First-principles data

Q: What does r2SCAN give for triclinic Zn4NiSe5 [P1]?
A: The incompressibility is 64 GPa.

Q: What does r2SCAN+rVV10 with HSE06 band edges give for Ba4Sb2O (001) with a cubic CdS (100) overlayer?
A: The valence band offset Ev(film) − Ev(substrate) is -2.09 eV and the conduction band offset Ec(film) − Ec(substrate) is -0.933 eV.

Q: What does r2SCAN with spin–orbit coupling give for electrons in BaRh2Si9 [C2/c] (remark: The undoped crystal's own electrons and holes change the coefficient by 10 μV/K or more up to 10¹⁹ per cm³ at 300 K, up to 10²⁰ at 600 K and up to 10²⁰ at 900 K, and the second set's often at heavier doping and lower temperature too. Those values, of which some even have their sign reversed, hang on the gap, and on giving electrons and holes the same relaxation time. HSE06 gives these bands a gap of 0.33 eV)?
A: The maximum S²σ/τ at 300 K is 6.0 ×10¹⁰ W/(m K² s), the maximum S²σ/τ at 600 K is 12 ×10¹⁰ W/(m K² s) and the maximum S²σ/τ at 900 K is 16 ×10¹⁰ W/(m K² s).

Task: estimate the r2SCAN result for cubic ordered Ta0.5Nb0.5W [F-43m].
Answer: N_5d(EF) of Ta in states/(eV·Ta atom) 0.75, N_4d(EF) of Nb in states/(eV·Nb atom) 0.79 and N_5d(EF) of W in states/(eV·W atom) 0.47

Task: estimate the HSE06 with spin–orbit coupling result for orthorhombic ordered Sr0.5Ca1.5Sn [Pmc2_1].
Answer: thermopower S (undoped, c direction, 300 K) 715 μV K⁻¹, thermopower S (undoped, c direction, 600 K) 340 μV K⁻¹ and thermopower S (undoped, c direction, 900 K) 190 μV K⁻¹

Task: estimate the r2SCAN result for cubic CaPbY4O8 [F-43m].
Answer: directional harmonic mean hole mass ⟨1/mh*⟩⁻¹ 2.020 m0, arithmetic mean of the Voigt and Reuss shear moduli 39.19 GPa, aggregate Young's modulus Y (VRH) 105.9 GPa, C11 162.6 GPa and C12 97.09 GPa

Q: What does PBE+D3 give for Ni2VGa [Fm-3m]?
A: The mean atomic volume is 11.8 Å^3/atom.
Measurements on it find a volume of 12.23 Å³/atom (diffraction).

Task: estimate the r2SCAN with spin–orbit coupling result for rhombohedral TlLuS2 [R-3m].
Answer: undoped Seebeck coefficient at 900 K 232 μV K⁻¹

Task: estimate the BEEF-vdW result for trigonal Sr2PtSn6 [P-3m1].
Answer: DOS within ~0.2 eV of EF 0.453 states/eV per atom

Q: What does r2SCAN+rVV10 with HSE06 band edges give for 1T'-MoTe2 (001) on top of HfSiO4 (100) (remark: this method failed a lab check: a barrier's change between two metals on one substrate)?
A: The φBn is 2.87 eV and the φBp is 4.42 eV.

Q: What does r2SCAN+rVV10 shifted to the HSE06 gap give for monoclinic C14H20BN [P2_1/m]?
A: The RI (long-wavelength limit) is 1.73, the optical permittivity ε_opt is 3.01, the refractive index at a wavelength of 589 nm is 1.77, the static electronic birefringence is 0.194, the birefringence (λ = 589 nm) is 0.232 and the Abbe coefficient is 26.

Task: estimate the r2SCAN result for orthorhombic Nb3Ni3Rh2 [Pmmm].
Answer: unscreened free-carrier plasma energy ħω_p 4.26 eV, smallest principal Drude plasma energy ħω_p 3.79 eV, lowest-energy plasmon 9.53 eV, quasi-static Q_LSPR (−ε1/ε2) at 633 nm 0.04, solar absorptivity of the opaque material 34 % and luminous transmittance T_lum for a 10 nm thin film 11 %